Q: What does DFT (PBEsol) give for Zr2Fe3W intermetallic (R-3m, No. 166)?
A: The N(E) within ~0.4 eV of E_F is 1.062 states/eV per atom, the near-E_F spin polarization is -17.91 %, the modulus of rigidity (Hill average) is 76.92 GPa, the Young's modulus (Voigt–Reuss–Hill average) is 205.0 GPa, the elastic modulus C11 is 326.0 GPa and the elastic modulus C12 is 136.1 GPa.

Q: What does r²SCAN+SOC give for Pd9AlIn2 (Immm) (+1.6% biaxial strain in the (001) plane)?
A: The N(E) within ~0.4 eV of E_F is 0.482 states/eV per atom.

Q: What does SCAN give for SbAlPAs (Cm)?
A: The N(E) within ~0.4 eV of E_F is 0.165 states/eV per atom.

Q: What does DFT-LDA give for a neutral Zr antisite on the Ru site (Zr_Ru) in Zr2RuZn3 intermetallic (R-3m, No. 166) (calculated in a cell of 24 atoms)?
A: The N(E) within ~0.4 eV of E_F is 0.858 states/eV per atom.

Task: estimate the hybrid DFT (HSE06) result for a P-on-B substitution (P_B) in palladium boride Pd2B (Pnnm, No. 58) (1 out of 8).
Answer: N(E) within ~0.4 eV of E_F 0.194 states/eV per atom

Q: What does DFT (PBEsol) give for a Ge-on-Au substitution (Ge_Au) in L12 Au3Cu (1 out of 24)?
A: The N(E) within ~0.4 eV of E_F is 0.314 states/eV per atom.

Task: estimate the hybrid DFT (HSE06) result for a neutral Pd-site vacancy (V_Pd) (site 3 of 5) in CrPd14Ga intermetallic (P4/mmm, No. 123) (calculated in a cell of 32 atoms).
Answer: N(E) within ~0.4 eV of E_F 0.603 states/eV per atom, near-E_F spin polarization 46.19 % and largest atomic spin magnetic moment 3.666 Bohr magnetons

Task: estimate the r²SCAN+rVV10 result for the barium iron antimonide BaFe4Sb12 (Im-3, No. 204).
Answer: N(E) within ~0.4 eV of E_F 0.433 states/eV per atom, near-E_F spin polarization -86.84 % and largest atomic spin magnetic moment 0.814 Bohr magnetons

Task: estimate the AM05 result for K2BiF6 (P-3m1) (remark: doubtful: the average over energy may be far from the value at the Fermi level itself, and can even change the other way).
Answer: N(E) within ~0.4 eV of E_F 0.282 states/eV per atom

Q: What does PBEsol+SOC give for CrRhPd6 intermetallic (P4/mmm, No. 123) (remark: doubtful)?
A: The N(E) within ~0.4 eV of E_F is 1.456 states/eV per atom, the largest atomic spin magnetic moment is 2.842 Bohr magnetons and the maximum absolute site-resolved orbital moment m_orb is 0.051 Bohr magnetons.

Q: What does mBEEF give for TiMo3Se2Te6 (P3m1, No. 156) (-1.5% biaxial (0001) strain at constant perpendicular cell length)?
A: The N(E) within ~0.4 eV of E_F is 0.298 states/eV per atom.

Task: estimate the DFT (PBEsol) result for Ag5Si (Amm2).
Answer: N(E) within ~0.4 eV of E_F 0.326 states/eV per atom

Q: What does DFT-LDA give for MnRu2Sb (Fm-3m)?
A: The N(E) within ~0.4 eV of E_F is 0.584 states/eV per atom, the near-E_F spin polarization is 83.36 % and the largest atomic spin magnetic moment is 3.294 Bohr magnetons.
Experiment gives it an ordered moment of 4.4 μB (for Mn, neutron diffraction).

Task: estimate the N12 result for the palladium nickel platinum silicide Pd2NiPtSi2 (P-4m2, No. 115) (1/1 superlattice).
Answer: N(E) within ~0.4 eV of E_F 0.205 states/eV per atom

Q: What does DFT-LDA give for ordered PbAs0.5P0.5 (Amm2, No. 38)?
A: The N(E) within ~0.4 eV of E_F is 0.402 states/eV per atom.

Q: What does DFT (PBEsol) give for pentatitanium trisilicide (P63/mcm, No. 193)?
A: The N(E) within ~0.4 eV of E_F is 0.702 states/eV per atom.

Q: What does DFT (PBEsol) give for Rh5Pb intermetallic (Cmmm, No. 65)?
A: The N(E) within ~0.4 eV of E_F is 1.289 states/eV per atom.

Q: What does HSEsol give for Ru3IrCo3 intermetallic (P3m1, No. 156)?
A: The N(E) within ~0.4 eV of E_F is 0.534 states/eV per atom, the near-E_F spin polarization is -3.76 % and the largest atomic spin magnetic moment is 2.265 Bohr magnetons.

Q: What does SOGGA11 give for a Pd-on-Co substitution (Pd_Co) (site 3 of 3) in Ti2Co3Sn2 intermetallic (R3m, No. 160) (1 out of 12)?
A: The N(E) within ~0.4 eV of E_F is 0.599 states/eV per atom, the near-E_F spin polarization is 30.69 %, the total spin moment per cell is 4.936 Bohr magnetons and the largest atomic spin magnetic moment is 0.786 Bohr magnetons.

Q: What does DFT (r2SCAN) give for Pd2Au8InSn intermetallic (P-1, No. 2)?
A: The N(E) within ~0.4 eV of E_F is 0.304 states/eV per atom.

Task: estimate the DFT (r2SCAN) result for pyrite-type iron ditelluride (Pa-3, No. 205).
Answer: N(E) within ~0.4 eV of E_F 0.979 states/eV per atom

Q: What does r²SCAN+rVV10 give for MnFe8Pt2Pd intermetallic (Amm2, No. 38) (+2.25% [001]/[010] shear strain) (remark: not the ground state; doubtful: the cells may differ in a second way, such as a distortion that only some of them made, so their differences needn't come from the stated change)?
A: The N(E) within ~0.4 eV of E_F is 0.636 states/eV per atom.

Q: What does DFT (PBEsol) give for ordered ZrSi1.75Ge0.25 (Cm, No. 8)?
A: The N(E) within ~0.4 eV of E_F is 0.281 states/eV per atom, the modulus of rigidity (Hill average) is 99.23 GPa, the Young's modulus (Voigt–Reuss–Hill average) is 238.5 GPa, the frequency of the highest optical mode at Γ in the computed cell is 425.4 1/cm, the ΔE_mix vs. Cmcm ZrSi2 and Cmcm ZrGe2 is 8.266 meV/atom and the Hill-averaged Poisson ratio is 0.202.

Task: estimate the hybrid DFT (HSE06) result for the gold silver antimonide Au4Ag7Sb (C2/m, No. 12).
Answer: N(E) within ~0.4 eV of E_F 0.217 states/eV per atom